PET-MAD-S 1.6 (machine-learned potential) gives Mg5PdIn (space group P4/mmm, no. 123) an elastic constant C44 of 32.09 GPa, a Poisson's ratio (Hill average) of 0.275, a longitudinal speed of sound in a polycrystal of 4.694 km/s, a transverse speed of sound in a polycrystal of 2.614 km/s and an elastic Debye temperature of 313.7 K.
r2SCAN meta-GGA gives PdAu6Sn (space group P-6m2, no. 187) an electrons per atom (filled shells, Sn 5p) of 2.8 and a band centre from the Fermi level (filled shells, Sn 5p) of -4.50 eV.
DFT (PBEsol) predicts that CsKSeS (space group P3m1) (remark: doubtful: two programs disagree under PBEsol) has a hole mass (harmonic mean over directions) of 2.559 m_e.
r2SCAN meta-GGA predicts that Ti8Bi (space group I4/mmm, no. 139) has a nearest neighbours (Ti–Ti) of 2.73 Å and a nearest neighbours (Ti–Bi) of 2.98 Å.
r2SCAN+U shifted to the HSE06 gap predicts that NiPdPt2O6 (space group Cmmm) has a refractive index at long wavelengths of 2.79, an electronic permittivity of 7.81, a refractive index at 589 nm of 3.06, a birefringence at long wavelengths of 0.124, a birefringence at 589 nm of 0.290 and an onset of direct absorption at 1 per μm of 2.38 eV.
PET-OMAD-S (machine-learned potential) predicts that Ni2In3 (space group P-3m1) (+2% biaxial strain in the (11-20) plane, other dimensions held) has a lowest optical phonon at the zone centre (negative if imaginary) of 99.56 cm⁻¹.
HSE06 hybrid DFT predicts that Cs3SrCu2Br9 (space group P-3m1, no. 164) has a sizes of the largest moments within atomic spheres (Cu) of 0.60 μB.
r2SCAN meta-GGA gives AgInTe2 (space group Amm2, no. 38) a volume of 34.3 Å³ per atom. When AgInTe2 (I-42d) is measured, the volume is 33.02 Å³/atom (diffraction).
r2SCAN+rVV10 gives CsNa2P (space group Pmmn, no. 59) a hole mass (along a) of 0.58 m_e, a hole mass (along b) of 2.8 m_e and a hole mass (along c) of 7.8 m_e.
r2SCAN + SOC gives electrons in Al4CON2 (space group I-42m) a highest power factor over relaxation time (with a coefficient of at least 100 microvolt per K, 600 K) of 7.5 ×10¹⁰ W/(m K² s) and a highest power factor over relaxation time (with a coefficient of at least 100 microvolt per K, 900 K) of 16 ×10¹⁰ W/(m K² s).
r2SCAN + SOC predicts that holes in Y2SiO4Se (space group Pbcm) has a Seebeck coefficient at 300 K (doping 1e+18 per cm³) of 670 μV/K, a Seebeck coefficient at 300 K (doping 1e+19 per cm³) of 472 μV/K, a Seebeck coefficient at 300 K (doping 1e+20 per cm³) of 276 μV/K and a Seebeck coefficient at 300 K (doping 1e+21 per cm³) of 87 μV/K.
DFT (PBEsol) predicts that Ge2HgS2Te (space group P-3m1, no. 164) has a density of states within about 0.2 eV of the Fermi level of 0.205 states/eV per atom.
r2SCAN + SOC gives electrons in Rh(SO4)F (space group P-1) a Seebeck coefficient at 900 K (doping 1e+18 per cm³) of -821 μV/K, a Seebeck coefficient at 900 K (doping 1e+19 per cm³) of -629 μV/K, a Seebeck coefficient at 900 K (doping 1e+20 per cm³) of -431 μV/K and a Seebeck coefficient at 900 K (doping 1e+21 per cm³) of -233 μV/K.
r2SCAN meta-GGA predicts that Y2WO6 (space group P2/c) has a static dielectric constant of 19.9.
mBJ gives 4H-SiC a calculated smallest direct gap of 4.346 eV. In the lab, SiC (3C, F-43m) shows a smallest direct gap of 6.0 eV (298 K).
r2SCAN meta-GGA gives K2Fe2CrSe4 (space group C2/m, no. 12) a distance to the next valence band of its spin of 0.07 eV.
r2SCAN meta-GGA gives CaYCo4Ge4 (space group P4/mmm, no. 123) a resistivity times mean free path along worst axis of 21.0 ×10⁻¹⁶ Ω m².
r2SCAN meta-GGA gives LaCu2Ge3 (space group I4/mmm, no. 139) a nearest neighbours (Cu–Ge) of 2.44 Å and a nearest neighbours (La–Ge) of 3.19 Å.
r2SCAN meta-GGA predicts that SrAuAs (space group P-6m2) (+0.8% biaxial strain in the (0001) plane) has a volume of 25.1 Å³ per atom.
r2SCAN meta-GGA gives Mg4PdAg2 (space group R-3m) a formation energy of -0.30 eV per atom.
HSE06 hybrid DFT gives a random alloy of CuB(S0.25Se0.75)2 (space group I-42d, no. 122) a gaps to the conduction edge at other points (near k = (0.23, 0, 1)) of 2.65 eV and a gaps to the conduction edge at other points (near k = (0.63, 0, 0)) of 2.78 eV.
HSE06 hybrid DFT predicts that SrCoRuO5 (space group P21/c) has a calculated band gap of 1.80 eV.
r2SCAN meta-GGA predicts that Tb2CuGe4O12 (space group P-1, no. 2) (remark: 4f levels left out) has an energy above hull of 21 meV/atom, a density of 5.68 g/cm³ and a net moment without 4f moments of 0.00 μB per formula unit.
r2SCAN meta-GGA gives Mg4RhPdSi2 (space group P-6m2, no. 187) a bulk modulus of 96 GPa.
r2SCAN meta-GGA predicts that TiCo2Al3 (space group P4/mmm, no. 123) has a unscreened plasma energy of free electrons of 3.37 eV, a lowest plasmon of 18.32 eV, a sunlight absorbed by an opaque piece of 46 %, a daylight through a 10 nm film of 31 % and a mean interband ε2 from 800 to 2500 nm of 33.
r2SCAN meta-GGA predicts that Y2Ni4PdGa3 (space group P-4m2, no. 115) has a width of hyperbolic range of 0.00 eV and a mean interband ε2 from 800 to 2500 nm of 43.
r2SCAN meta-GGA predicts that LaNiPdSi2 (space group I-4m2, no. 119) has a field gradient Vzz (Si) of 2.37 ×10²¹ V/m² and a field gradient's asymmetry (Si) of 0.14.
r2SCAN meta-GGA predicts that NdPd2O4 (space group I4_1/a, no. 88) has a states at the Fermi level of 0.60 per eV per atom.
r2SCAN+rVV10 gives CsGeBr2F (space group Cm) a mean Bader basin volume (Cs) of 39.5 Å³, a mean Bader basin volume (Ge) of 19.0 Å³, a mean Bader basin volume (Br) of 39.1 Å³ and a mean Bader basin volume (F) of 19.3 Å³.
r2SCAN meta-GGA predicts that YZrF7 (space group P2_1, no. 4) has a formation energy of -4.22 eV per atom.
r2SCAN meta-GGA predicts that NaAl(PO4)F (space group C2/c) has a hole mass (at 12° from the normal to the bc plane) of 2.2 m_e, a hole mass (along b) of 3.7 m_e and a hole mass (at 12° from c) of 9.8 m_e.
r2SCAN meta-GGA gives HfMoCo4 (space group F-43m, no. 216) a Curie temperature of 1090 K, a mean field temperature of 1440 K, a Curie Weiss temperature of 1440 K and a magnon bandwidth of 576 meV.